Calculated properties

compound; space group; case; method; remark; result; measured
W3Ru; Pm-3m; on the lattice of W3Ni; DFT-r2SCAN; -; calculated E_g 0.0 eV; -
rhenium diboride; No. 166; -; DFT-PBEsol; -; "mean density of states in a window of roughly ±0.2 eV centred on E_F 0.273 states/eV per atom; isotropically averaged Drude plasma energy 6.095 eV; free-carrier plasma energy in the ab plane 6.399 eV; Drude plasma energy ħω_p along the c axis 5.436 eV; direction-averaged ρλ 9.648 10⁻¹⁶ Ω m²; resistivity–mean free path product in the basal plane 8.621 10⁻¹⁶ Ω m²"; -
stibnite antimony sulfide; No. 62; -; r2SCAN+D4; -; effective mass of electrons 0.45 m₀; -
CuC4N3; Cc; -; an optimally tuned hybrid with spin-orbit coupling; -; calculated E_g 5.5 eV; -
NaGeTe; No. 129; -; r2SCAN, for the best-conducting or the mean polarisation; -; lowest plasmon energy for the most conductive or the average polarisation 15.02 eV; -
bismuth iodide; No. 44; -; r2SCAN+rVV10; -; atomic volume 43 Å³/atom; BiI3 (R-3): volume = 42.23 Å³/atom (diffraction)
PdRu3; No. 221; -; PET-OMAD-S (machine-learned potential); -; atomic volume 14 Å³/atom; -
OsFeO4; No. 13; -; r2SCAN+U; -; "maximum local magnetic moment 3.86 μB; spontaneous magnetization 0.00 T; magnetic energy difference ΔE = E_other − E_FM (lowest-energy other order) -70 meV per magnetic atom"; -
PdMnTe; No. 129; -; r2SCAN+rVV10; -; "ρ_calc 8.20 g/cm3; ΔE vs. competing phases 80 meV per atom; cohesive energy E_c 3.89 eV/atom; density of states at the Fermi level 0.01 per eV per atom"; -
SnLu2Te4; No. 194; -; r2SCAN+rVV10; -; "ρ_calc 7.08 g/cm3; ΔE vs. competing phases 113 meV per atom; cohesive energy E_c 4.31 eV/atom"; -
Ti4AgC2I; P-6m2; -; r2SCAN+rVV10; -; calculated E_g 0.0 eV; -
ZnTe containing 10^17.3 Li atoms/cm³, grown at 800 °C and anion richness 1 (0 = anion-poor, 1 = anion-rich); -; -; VASP (PBEsol with hybrid band edges); -; "log10 of the hole concentration in cm⁻³ 17.43; log₁₀ of the charge carried by compensating defects in e per cm³ 15.54; common logarithm of the solubility per cubic centimeter 20.68; chemical-potential supersaturation -0.740 eV"; -
3R-RhCuO2; -; under biaxial strain of +1.6% in the (0001) plane, other dimensions fixed; DFT-r2SCAN; -; "mean nearest-neighbor separation 1.901 angstrom; d_min(Rh–first shell) 2.070 angstrom; longest Rh bond length in the first coordination shell 2.070 angstrom"; -
LiLaC2N4; No. 11; -; DFT-r2SCAN; -; atomic volume 13 Å³/atom; -
HgIn2S4; P-42c; -; DFT-r2SCAN; -; formation energy per atom -0.6 eV/atom; -
BiTa2S4; R-3m; -; DFT-PBEsol; -; "ρ_calc 8.29 g/cm3; density of states at the Fermi level 0.44 per eV per atom"; -
Bi(N3)3; P-1; -; r2SCAN+rVV10; -; calculated E_g 2.5 eV; -
copper metavanadate; No. 2; -; DFT-r2SCAN; -; atomic volume 12 Å³/atom; -
ZrBa2Te2S2; No. 139; -; r2SCAN+rVV10; -; calculated E_g 0.2 eV; -
GaNb2ScB4; No. 47; -; a learned potential, which relaxed it where DFT didn't; -; "volume V from ML-potential-only geometry optimization 11.04 Å³/atom; ML-potential formation energy at its own relaxed geometry -0.700 eV/atom; ML-predicted energy above hull at the ML-relaxed geometry 141 meV per atom"; -
Ru3Pa2Si; No. 166; temperature: 1600; PET-OMat, by classical dynamics at 300 K; -; linear expansion coefficient α at 300 K from uMLIP molecular dynamics 9.3 ppm/°C; -
Al3GaIn2Te6; -; 2D form; DFT-PBE; doubtful; E_vac − E_CBM 3.4 eV; -
CuK4O2I2; No. 69; -; r2SCAN+rVV10; -; atomic volume 29 Å³/atom; -
ScLiCs2Cl6; No. 225; -; DD-r2SCANH with spin-orbit coupling; -; calculated E_g 7.1 eV; -